Computed values

| compound | symmetry | case | method | result | measured |
|---|---|---|---|---|---|
| tetragonal copper indium sulfide (CuInS$_{2}$) | I-42d, tetragonal | in the CuInSe$_{2}$ lattice | TASK | calculated lowest direct band-gap energy E$_{dir}$ 0.385 eV | unstrained CuInS2 (chalcopyrite, I-42d): band gap = 1.55 eV (single crystal, optical absorption) |
| Li2HgBr4 | I-42m | at 0.5 GPa | M06 | calculated lowest direct band-gap energy E$_{dir}$ 4.254 eV | - |
| trigonal Al$_{6}$P$_{3}$As$_{2}$Sb | P3m1, trigonal | - | DFT-HSE06 | calculated lowest direct band-gap energy E$_{dir}$ 1.139 eV; directionally averaged hole effective mass (harmonic mean) 0.284 m₀ | - |
| monoclinic La$_{6}$SbPO$_{6}$ | Cm, monoclinic | - | TPSS | calculated lowest direct band-gap energy E$_{dir}$ 0.711 eV | - |
| rhombohedral CaGa$_{2}$Sb$_{2}$O$_{7}$ | R32, rhombohedral | - | PBEsol+D3(BJ) | calculated lowest direct band-gap energy E$_{dir}$ 3.231 eV | - |
| SrMg2P2 | I4/mmm | on the lattice of BaMg2P2 | LMBJ | calculated lowest direct band-gap energy E$_{dir}$ 1.990 eV | - |
| monoclinic Ca$_{4}$H$_{6}$BrCl | C2/m, monoclinic | - | B3PW91 | calculated lowest direct band-gap energy E$_{dir}$ 3.204 eV | - |
| rhombohedral MgY$_{2}$Te$_{4}$ (magnesium yttrium telluride) | R-3m, rhombohedral | - | HSE06+D3(BJ) | calculated lowest direct band-gap energy E$_{dir}$ 2.578 eV | - |
| C4H10N2O2 | Pnma | +1.6% biaxial strain in the (100) plane, other dimensions held | PBEsol+D3(BJ) | calculated lowest direct band-gap energy E$_{dir}$ 4.303 eV | - |
| rhombohedral RbBiS$_{2}$ (rubidium bismuth sulfide) | R3m, rhombohedral | in the CsBiS$_{2}$ lattice | DFT-PBEsol | calculated lowest direct band-gap energy E$_{dir}$ 1.706 eV | - |
| Bi3AsTe3 | P21/m | (010) surface, 4.3 Å film | DFT-HSE06 | calculated lowest direct band-gap energy E$_{dir}$ 0.857 eV | - |
| cubic tin disulfide (SnS$_{2}$) | Fd-3m, cubic | -2.4% [001] uniaxial strain | DFT (LDA) | calculated lowest direct band-gap energy E$_{dir}$ 0.894 eV | unstrained SnS2 (CdI2 type, P-3m1): smallest direct gap = 2.88 eV (single crystal, forbidden direct transitions, optical absorption) |
| rhombohedral In$_{2}$ScBN$_{4}$ | R3m, rhombohedral | in the In$_{2}$AlBN$_{4}$ lattice | SG4 | calculated lowest direct band-gap energy E$_{dir}$ 1.036 eV | - |
| trigonal NaSrInF$_{6}$ (sodium strontium indium fluoride) | P312, trigonal | - | GLLB-SC | calculated lowest direct band-gap energy E$_{dir}$ 10.19 eV | - |
| tetragonal SnGeSi$_{4}$ | I-4m2, tetragonal | (001) biaxial strain, ε = -1.5% | DFT-HSE06 | calculated lowest direct band-gap energy E$_{dir}$ 0.911 eV | - |
| BiSbTe3 | P21/m | - | DFT-HSE06 | calculated lowest direct band-gap energy E$_{dir}$ 1.035 eV | - |
| rhombohedral silver nitrate (AgNO$_{3}$) | R-3c, rhombohedral | +4.5% [0001]/[11-20] shear strain | mBEEF | calculated lowest direct band-gap energy E$_{dir}$ 2.269 eV | - |
| Au3VTe4 | P-43m | on the lattice of Ag3VTe4 | RS-DDH | calculated lowest direct band-gap energy E$_{dir}$ 1.196 eV | - |
| Li2Si3O7 | Pbcm | -1.6% uniaxial strain along [100] | DFT-PBEsol | calculated lowest direct band-gap energy E$_{dir}$ 5.351 eV | - |
| AlNbO4 | Cmmm | on the lattice of TiNbO4 | DFT (LDA) | calculated lowest direct band-gap energy E$_{dir}$ 1.345 eV | - |
| M-type LuTaO4 | C2/c | +2% biaxial strain in the (100) plane, other dimensions held | DFT-PBEsol | calculated lowest direct band-gap energy E$_{dir}$ 4.092 eV | - |
| trigonal RbSnAs (rubidium tin arsenide) | P3m1, trigonal | - | DFT-r2SCAN | calculated lowest direct band-gap energy E$_{dir}$ 0.570 eV | - |
| Al3N2P | Imm2 | +1.6% biaxial strain in the (001) plane | revM06 | calculated lowest direct band-gap energy E$_{dir}$ 2.173 eV | - |
| tetragonal CsRbCd$_{2}$P$_{2}$ (cesium rubidium cadmium phosphide) | P4mm, tetragonal | (001) biaxial strain, ε = +1.6% | DFT-HSE06 | calculated lowest direct band-gap energy E$_{dir}$ 1.167 eV; strain energy per atom 2.776 meV atom⁻¹; half-trace of the in-plane stress tensor (compression negative) 0.931 GPa | - |